Formula; Space group; System; Method; Remark; Result; measured
HfVTe4; P-3m1; 1 + 1 superlattice; LDA; -; formation energy per atom -0.55 eV/atom; -
Ba3Si/amorphous ZrO2; -; -; r2SCAN; a learned potential made the glass; work function Φ of the detached electrode 2.362 eV; -
BiMgF5; P21/c; -; r2SCAN; -; "bismuth electric field gradient (V_zz) -19.8 ×10²¹ V/m²; Bi quadrupolar asymmetry parameter η_Q 0.65; absolute value of the nuclear quadrupole coupling constant of bismuth 202 MHz; highest ν_NQR(Bi) 32.6 MHz; magnesium electric field gradient (V_zz) 1.11 ×10²¹ V/m²; Mg quadrupolar asymmetry parameter η_Q 0.55"; -
MgPtAl; P-62m; -; r2SCAN; -; "plasma energy ħω_p 5.54 eV; r.m.s. Fermi speed 7.84 ×10⁵ m/s; ρ·λ 13.0 ×10⁻¹⁶ Ω m²; minimum unscreened plasma frequency 5.48 eV; largest principal value of ω_p 5.57 eV; best-axis ρλ 12.5 ×10⁻¹⁶ Ω m²"; -
La2SnSe4; C2/m, #12; -; r2SCAN+rVV10; -; "theoretical direct-gap volume deformation potential a_V 3.85 eV; modulus of hydrostatic compression 35.4 GPa"; -
ordered Cs1.5Rb0.5CdCl4; P-3m1, #164; -; r2SCAN+rVV10; -; "hole eff. mass (ab plane) 3.3 m0; c-axis hole effective mass 12 m0"; -
cubic perovskite CaFeO3; -; in the SrFeO3 lattice; HSE06; -; "near-Fermi-level density of states (DOS, window half-width ≈ 0.2 eV) 0.077 states/eV per atom; spin polarisation of the electronic states near the Fermi level 100 %; maximum atom-resolved spin moment 3.652 Bohr magnetons"; CaFeO3 (Pnma): ordered moment 3.5 μB (for Fe, the larger of two Fe moments, in a spiral model, at 15 K, by neutron diffraction, on a powder)
Ni2TaGa; P63/mmc, #194; -; r2SCAN; -; "ε_1 at 633 nm 21; optical dielectric constant (imaginary part, 633 nm) 15"; -